| crystal | space group | system | theory | result |
|---|---|---|---|---|
| FeNiPd2As2 | P-4m2 | - | r2SCAN meta-GGA | volume 14.1 Å³/atom |
| LiBeSb | P63mc | electrons | HSE06+SOC | Seebeck coefficient at 600 K (doping 1e+18 per cm³) -632 μV/K; Seebeck coefficient at 600 K (doping 1e+19 per cm³) -435 μV/K; Seebeck coefficient at 600 K (doping 1e+20 per cm³) -244 μV/K; Seebeck coefficient at 600 K (doping 1e+21 per cm³) -103 μV/K |
| TaVGa2 | Amm2 | - | PBEsol+DMFT | largest lasting moment of a d shell in the paramagnet 0.205 μB; largest instantaneous moment of a d shell 1.884 μB; mass enhancement of the quasiparticles 1.229 |
| ordered Cd0.2Hg0.8Se0.2Te0.8 | R3m | +1.5% biaxial strain in the (11-20) plane | DFT (PBEsol) | volume 33.8 Å³/atom |
| CsYBiH | P3m1 | on the lattice of CsInBiH | SG4 | lowest optical phonon at the zone centre (negative if imaginary) 54.45 cm⁻¹ |
| C4H11NBr2 | Pnma | (001) face | r2SCAN+rVV10 | surface energy 0.17 J/m2 |
| β-Si3N4 | P63/m | (P_Si–C_Si) defect complex | PBE0 | binding energy (positive if they attract) (C_Si(0) + P_Si(+1) → C_Si–P_Si(+1)) 0.35 eV; binding energy (positive if they attract) (C_Si(-1) + P_Si(+1) → C_Si–P_Si(0)) 1.60 eV; binding energy (positive if they attract) (C_Si(0) + P_Si(-1) → C_Si–P_Si(-1)) 1.50 eV; binding energy (positive if they attract) (C_Si(-2) + P_Si(-1) → C_Si–P_Si(-3)) 0.86 eV |
| Sr2CuSi | R3m | - | r2SCAN+rVV10 | formation energy -0.34 eV/atom |
| CuBr2 | C2/m | - | r2SCAN+rVV10 | hole mass (along b) 0.35 m_e; hole mass (at 5° from the normal to the ab plane) 24 m_e |
| MnCrF7 | P21/c | - | r2SCAN+U+rVV10 | calculated band gap 0.95 eV |
| CaAl2S4 | Fddd | at 600 K | r2SCAN meta-GGA | lattice thermal conductivity within one 100 nm grain (a) 1.7 W/(m K); lattice thermal conductivity within one 100 nm grain (b) 1.3 W/(m K); lattice thermal conductivity within one 100 nm grain (c) 0.78 W/(m K) |
| Ca4NF5 | P2/m | - | an estimate of Ce³⁺'s light (PBEsol ΔSCF and a learned potential's force constants) | estimated Stokes shift of Ce³⁺ 0.34 eV; estimated width of each of Ce³⁺'s two emission bands at 300 K 238 meV |